Computed values

Formula & Space group & Case & Functional & V/N [A^3/atom] & expt. \\
\hline
PrCoSb3 & Pbcm & - & r²SCAN & 24 & - \\
Ra2Cu2AmNbO8 & P4/mmm & - & r²SCAN & 14 & - \\
Sn4BiSb2 & R-3m & - & r2SCAN+rVV10 & 30 & - \\
CuPt-ordered Ga2AsP & - & - & r2SCAN+rVV10 & 21 & - \\
HI & Cmc21 & at a pressure of 1 GPa & rVV10 & 25 & HI (C2/c) at ambient pressure: volume 28.91 Å³/atom (diffraction) \\
CaPtP & P63/mmc & - & DFT-LDA & 19 & - \\
FeGe2 & I4/mcm & - & PET-OMATPES (a learned potential that was trained on r2SCAN), at its own relaxed structure and not DFT's & 14 & - \\
CaY3Mg8 & P3m1 & - & r²SCAN & 27 & - \\